Calculated properties

According to r2SCAN, CsPd3Tl2Pb3 in P3m1 has a volume of 30.1 Å³ per atom. At the GFN1-xTB (tight binding) level, rock salt AgBr (at 4 GPa) shows a volume of 23.6 Å³ per atom. As measured, AgBr (Fm-3m) at ambient pressure has a volume of 24.07 Å³/atom (diffraction). At the PBE level, Na3SbS3 in R3c shows a volume of 24.7 Å³ per atom. At the MACE-MPA-0 (machine-learned potential) level, AlAg in P3m1 shows a volume of 16.9 Å³ per atom. When AlAg (R-3m) is measured, the volume is 17.18 Å³/atom (diffraction). At the r2SCAN level, HgMoO4 in C2/c shows a volume of 13.8 Å³ per atom. In experiments on it, the volume is 13.58 Å³/atom (diffraction). At the SevenNet-l3i5 (machine-learned potential) level, BaMnPd2 in P4/mmm shows a volume of 21.8 Å³ per atom. According to LDA, CsSnAs in P63mc has a volume of 33.5 Å³ per atom. At the r2SCAN level, TiTc2Sb in Fm-3m shows a volume of 15.6 Å³ per atom. According to r2SCAN, Rb2KAu7 in P3m1 has a volume of 26.5 Å³ per atom. At the r2SCAN level, Sc4Fe2Si3B in Cm shows a volume of 15.6 Å³ per atom. At the r²SCAN+rVV10 level, CsSnF3 in Cc shows a volume of 21.1 Å³ per atom. Measurements on CsSnF3 (P21/c) find a volume of 22.72 Å³/atom (296 K, diffraction). According to HSE06, KAgSe in P4/nmm has a volume of 26.5 Å³ per atom. Experiment gives it a volume of 25.84 Å³/atom (diffraction).